{"formula": "Au3Ga on top of ZrO2", "xc": "r²SCAN", "remark": "a learned potential made the glass", "metal work function after separation from the dielectric [eV]": 4.611, "W_sep (unrelaxed) [J/m2]": 1.005}
{"formula": "monoclinic Pd8SnAs2", "sg": "C2/m", "xc": "r²SCAN", "plasma energy [eV]": 4.33, "r.m.s. Fermi speed [×10⁵ m/s]": 5.50, "resistivity–mean free path product (ρλ) [×10⁻¹⁶ Ω m²]": 15.2, "lowest plasma frequency ω_p [eV]": 3.81, "maximum plasma frequency [eV]": 4.69, "best-axis ρλ [×10⁻¹⁶ Ω m²]": 13.6}
{"formula": "orthorhombic Cr2FeN", "sg": "Cmcm", "xc": "r2SCAN + SOC", "μ_orb of Cr (spins ∥ b) [Bohr magnetons]": -0.012}
{"formula": "InBiS2", "sg": "C2/m", "case": "at 6 GPa", "xc": "optB88-vdW", "electronic density of states near the Fermi level (within about 0.2 eV) [states/eV per atom]": 0.125}
{"formula": "NaUZrSe4", "sg": "Imma", "xc": "r2SCAN+rVV10", "total magnetic moment per atom [Bohr magnetons per atom]": 0.43}
{"formula": "orthorhombic WMn2B4", "sg": "Immm", "xc": "GGA-PBEsol", "ω_p for majority-spin electrons [eV]": 2.8, "density of states at the Fermi energy in the majority spin channel [per eV per atom]": 0.10, "λ_ep for majority-spin carriers": 0.13, "spin-resolved λ_tr for the majority channel": 0.15, "plasma frequency of the minority-spin carriers [eV]": 3.5, "minority-spin electronic density of states N_↓(E_F) [per eV per atom]": 0.21}
{"formula": "trigonal MgLaNi2Ga2", "sg": "P-3m1", "case": "under biaxial strain of +0.8% in the (0001) plane", "xc": "vdW-DF-C09", "mean atomic volume [Å³ per atom]": 17.9}
{"formula": "Na3Sc(BO3)2", "sg": "P21/c", "xc": "r²SCAN", "modulus of elasticity in shear [GPa]": 37.3, "Young modulus [GPa]": 96.9, "Poisson's ratio (μ)": 0.30, "crystallographic density D_x [g cm⁻³]": 2.91, "bulk modulus −V(∂P/∂V) [GPa]": 62.6, "A^U": 6.1}
{"formula": "orthorhombic Sc6NbIn5", "sg": "Cmmm", "xc": "r²SCAN", "Sc 3d projected DOS at the Fermi level (states/eV per Sc atom)": 0.93, "Nb 4d projected DOS at the Fermi level (states/eV per Nb atom)": 1.28, "In 5s projected DOS at the Fermi level (states/eV per In atom)": 0.018, "In 5p projected DOS at the Fermi level (states/eV per In atom)": 0.29}
{"formula": "monoclinic In2Ga4Te3Se3", "sg": "Cm", "case": "2D slab, 1-layer", "xc": "rev-vdW-DF2", "hole eff. mass (directional harmonic avg.) [m0]": 0.501}
{"formula": "hexagonal Sc3Pt2CuIn3", "sg": "P-62m", "xc": "r²SCAN", "remark": "metallic, and in good metals electrons carry most of the heat", "Pugh's ratio B/G": 2.06, "longitudinal sound velocity [km s⁻¹]": 4.53, "transverse elastic wave velocity v_t [km s⁻¹]": 2.46, "average sound velocity [km s⁻¹]": 2.75, "T_Debye [K]": 307, "minimal lattice thermal conductivity (k_min) [W/(m·K)]": 0.74}
{"formula": "orthorhombic SrV2O6", "sg": "Pbcn", "xc": "r²SCAN", "crystallographic density D_x [g cm⁻³]": 4.27, "formation energy ΔE_cp relative to the most competing phases [meV atom⁻¹]": 23, "cohesive energy E_c [eV/atom]": 5.93}
{"formula": "trigonal Fe2Co9Pd", "sg": "P3m1", "xc": "EAM (force field)", "mean atomic volume [Å³ per atom]": 11.6}
{"formula": "monoclinic Nb2PtSe4S2", "sg": "C2/m", "xc": "r2SCAN+rVV10", "mean Bader charge on platinum atoms [e]": 0.05, "mean Bader charge on niobium atoms [e]": 1.74, "mean Bader charge on selenium atoms [e]": -0.55, "mean Bader charge on sulfur atoms [e]": -0.67}
{"formula": "orthorhombic KHTe", "sg": "Pbca", "xc": "HSE06+D3", "calculated band-gap energy [eV]": 3.33}
{"formula": "Y6CoPt2", "sg": "P21/c", "xc": "r²SCAN", "calculated band-gap energy [eV]": 0.00}
{"formula": "monoclinic Ba2V3O8(OH)", "sg": "P21/m", "xc": "r2SCAN+U", "n(Ba 5p) per atom summed over filled states": 5.9, "mean energy of the filled barium 5p states measured from the valence band edge [eV]": -11.44, "n(V 3d) per atom summed over filled states": 3.0, "mean energy of the filled vanadium 3d states measured from the valence band edge [eV]": -3.80, "n(O 2p) per atom summed over filled states": 5.0, "mean energy of the filled oxygen 2p states measured from the valence band edge [eV]": -3.51}
{"formula": "Ca2FeCo3Si2P2", "sg": "C2", "xc": "PET-MAD-S 1.6 (machine-learned potential)", "softest optical mode frequency at q = 0 (negative if unstable) [cm-1]": 164.1}
{"formula": "tetragonal CdLa5S8", "sg": "I-4", "xc": "r²SCAN", "electronic density of states near the Fermi level (within about 0.4 eV) [states/eV per atom]": 0.340, "polycrystalline shear modulus in the Voigt-Reuss-Hill approximation [GPa]": 24.37, "Young's modulus E in the Hill approximation [GPa]": 65.03, "second-order elastic constant C11 [GPa]": 110.9, "second-order elastic constant C12 [GPa]": 31.89, "second-order elastic constant C13 [GPa]": 44.34}
{"formula": "Ca3Al2As4", "sg": "C2/c", "case": "at 300 K", "xc": "r²SCAN", "frequency below which phonons contribute 50% of κ_L [cm-1]": 49, "frequency below which phonons contribute 90% of κ_L [cm-1]": 161}
{"formula": "rhombohedral KClF6", "sg": "R-3", "case": "+0.75% strain applied along the [11-20] axis", "xc": "r²SCAN", "total (electronic + ionic) dielectric constant": 11.3}
{"formula": "TiIr3/ZnO(000-1) contact", "xc": "r2SCAN with HSE06 band edges", "remark": "this method failed its lab check", "barrier height Φ_Bn [eV]": 0.56, "barrier height Φ_Bp [eV]": 1.94}
{"formula": "cubic LuScNi4", "sg": "F-43m", "xc": "r²SCAN", "interband imaginary permittivity ε″ at 0.5 eV": 81, "interband imaginary permittivity ε″ at 0.75 eV": 83, "interband imaginary permittivity ε″ at 1 eV": 38, "interband imaginary permittivity ε″ at 1.25 eV": 33, "interband imaginary permittivity ε″ at 1.5 eV": 38, "interband imaginary permittivity ε″ at 2 eV": 24}
{"formula": "orthorhombic AlPSe2S2", "sg": "P222", "xc": "r2SCAN + SOC", "undoped a-axis Seebeck coefficient at 900 K [μV/K]": 246, "Seebeck coefficient along b at zero doping and T = 900 K [μV/K]": -209, "Seebeck coefficient S_c of the undoped material at 900 K [μV/K]": -514}
{"formula": "orthorhombic BaPdAl2", "sg": "Cmcm", "xc": "r²SCAN", "ρλ along the worst axis [×10⁻¹⁶ Ω m²]": 26.3}
{"formula": "FeAs2", "sg": "Pnnm", "xc": "r2SCANh", "formation enthalpy [eV/atom]": -0.02, "experiment": "formation enthalpy = -86 kJ/mol (powder, high-temperature calorimetry by Stolyarova)"}
{"formula": "triclinic C16H11F3N2O3", "sg": "P-1", "xc": "r²SCAN", "r2SCAN-calculated gap in the absence of spin-orbit effects [eV]": 2.63}
{"formula": "CaY2Mg", "sg": "P4/mmm", "xc": "r²SCAN", "hyperbolic bandwidth [eV]": 0.00, "mean imaginary dielectric constant ε₂ due to interband transitions at wavelengths of 800 to 2500 nm": 36}
{"formula": "tetragonal W2Rh9Pt", "sg": "P4/mmm", "xc": "r²SCAN", "calculated band-gap energy [eV]": 0.00}
{"formula": "tetragonal Mg8CuZn4", "sg": "I4/m", "xc": "r²SCAN", "hyperbolic bandwidth [eV]": 0.00, "mean imaginary dielectric constant ε₂ due to interband transitions at wavelengths of 800 to 2500 nm": 79}
{"formula": "orthorhombic Y2NiPt", "sg": "Amm2", "xc": "r²SCAN", "n(Y 4d) per atom summed over filled states": 2.0, "mean energy of the filled yttrium 4d states measured from the Fermi level [eV]": -2.33, "n(Ni 3d) per atom summed over filled states": 8.9, "mean energy of the filled nickel 3d states measured from the Fermi level [eV]": -1.55, "n(Pt 5d) per atom summed over filled states": 9.0, "mean energy of the filled platinum 5d states measured from the Fermi level [eV]": -3.73}
{"formula": "orthorhombic PrOs2B2", "sg": "Fddd", "xc": "r²SCAN", "rms displacement u_rms of Pr along [100] at T = 298 K [angstrom]": 0.082, "square root of the b-axis mean-square displacement of Pr at 298 K [angstrom]": 0.067, "root mean square atomic displacement (Pr, ∥ c, 298 K) [angstrom]": 0.089, "rms displacement u_rms of Os along [100] at T = 298 K [angstrom]": 0.062, "square root of the b-axis mean-square displacement of Os at 298 K [angstrom]": 0.068, "root mean square atomic displacement (Os, ∥ c, 298 K) [angstrom]": 0.061}